Computed values

[r²SCAN] alpha-diterbium trisulfide (remark: 4f levels left out): calculated direct gap E_g^dir = 0.88 eV
[r²SCAN] orthorhombic ditantalum pentoxide [Pmmn, no. 59]: atomic volume = 14 Å^3/atom [expt.: Ta2O5 (Pmmm): volume = 12.73 Å³/atom (diffraction)]
[r²SCAN+rVV10 shifted to the HSE06 gap] monoclinic Br₈H₂KRu [C2/m, no. 12]: n_∞ = 2.60, electronic part of the relative permittivity (ε_el) = 6.78, real part of the complex refractive index at 589 nm = 1.61, long-wavelength birefringence = 0.438, birefringence at 589 nm = 1.363, absorption threshold for vertical transitions at α = 1 μm⁻¹ = 0.87 eV
[r²SCAN] tetragonal MnRh₂Sb (112), MnRh2Sb termination above MnRh2Sb: surface energy σ = 1.1 J m-2
[PBE] monoclinic Ag₇P₃PbS₁₂ [P2₁/c, no. 14] (remark: it relaxed far from the starting structure): E_f = -0.2 eV per atom
[r²SCAN] orthorhombic germanium(II) selenide [Pmmn, no. 59]: b-axis hole mass m_h,b = 0.068 m_e, hole effective mass along c = 0.14 m_e, a-axis hole mass m_h,a = 0.18 m_e
[r²SCAN] θ-aluminum(III) oxide [C2/m, no. 12], diffusion of the In_Al-V_Al complex, -3 charge state: migration barrier along [0 1 0] = 2.50 eV, upper bound on the migration barrier in the (1 0 0) plane = 3.06 eV, upper limit on E_mig for 3D diffusion = 3.15 eV
[LDA] MnBiS2Br [C2/m], (100) surface, 6.2 Å film (remark: not the ground state): maximum site-projected spin moment = 4.465 μB
[r²SCAN] Ir3PtB3 [R-3]: Fermi-level DOS including spin-orbit effects = 0.26 per eV per atom, E_coh with spin-orbit coupling = 6.28 eV per atom
[r²SCAN] tetragonal Cr₅Rh [P4/mmm, no. 123]: atomic volume = 13 Å^3/atom
[HSE06] trigonal Bi₂Fr₃LaO₆ [P3̄m1, no. 164]: calculated direct gap E_g^dir = 4.03 eV, calculated E_g (with SOC) = 3.78 eV, calculated smallest same-k valence-to-conduction gap with SOC = 3.82 eV
[r²SCAN+U] NiAs2O6 [P-31m]: electron effective mass m* = 0.35 m_e
[r²SCAN] InGaAl10N10As2 [P1], +1% uniaxial strain along [100]: a-axis length = 6.240 angstrom, b-axis lattice constant = 6.580 angstrom, c lattice constant = 8.578 angstrom, mass per unit volume = 4.108 g/cm3, mean nearest-neighbor separation = 1.939 angstrom, shortest In–X distance (X in the first shell) = 2.184 angstrom
[r²SCAN+rVV10] triclinic CdNa₄O₃ [P1̄, no. 2]: incompressibility = 60 GPa
[r²SCAN] SrMgZnGa2 [I-4m2]: near-Fermi-level density of states (DOS, window half-width ≈ 0.4 eV) = 0.386 states/eV per atom
[r²SCAN+rVV10] orthorhombic AgBr₄MgNa [Imma, no. 74]: E_f = -1.3 eV per atom
[HSE06] cubic BaCsH₆Ir [F4̄3m, no. 216]: electron effective mass m* = 1.16 m_e
[r²SCAN] monoclinic copper germanium sulphide, +1.5% biaxial strain in (001), no Poisson relaxation: mean nearest-neighbor separation = 2.268 angstrom, shortest Ge–X distance (X in the first shell) = 2.227 angstrom, distance from germanium to the furthest atom in its first coordination sphere = 2.361 angstrom
[HSE06+SOC] α-sodium disulphide: S (undoped, τ ∝ 1/DOS, 900 K) = -894 μV K⁻¹
[r²SCAN with HSE06 band edges] Bi2O2(SeO4) [Ccce], Dy on Bi's site, in equilibrium with the phases into which the crystal would decompose (remark: further charges may be stable): E_form (E_F at midgap) = 0.20 eV
[r²SCAN with HSE06 band edges] Ca2MgWO6 [P21/c], Nb on W's site: zero-phonon transition energy for electron capture by the q = 0 defect = 3.73 eV, lattice relaxation energy for electron capture by the 0 charge state = 1.01 eV, mean energy of the phonons coupled to electron capture by a center of charge 0 = 55 meV, lower-bound Huang-Rhys factor for capture of an electron by the defect with charge 0 = 18.4, classical ΔE_b for nonradiative electron capture at charge 0 = 1.83 eV, emission peak energy for radiative electron capture in charge state 0 = 2.72 eV
[r²SCAN] orthorhombic S₃SrU [Pnma, no. 62]: electric field gradient V_zz at Sr = 4.44 ×10²¹ V/m², η_Q(Sr) = 0.83, size of the Sr NMR quadrupolar coupling C_Q = 32.7 MHz, highest Sr NQR frequency = 5.13 MHz
[r²SCAN] hexagonal B₄Hf₃N (101̄5) [P6₃/mmc, no. 194]: surface energy σ = 2.7 J m-2
[r²SCAN+rVV10] BaMg2Sb2 [I4/mmm]: ab-plane hole mass = 1.2 m_e, hole effective mass along c = 0.21 m_e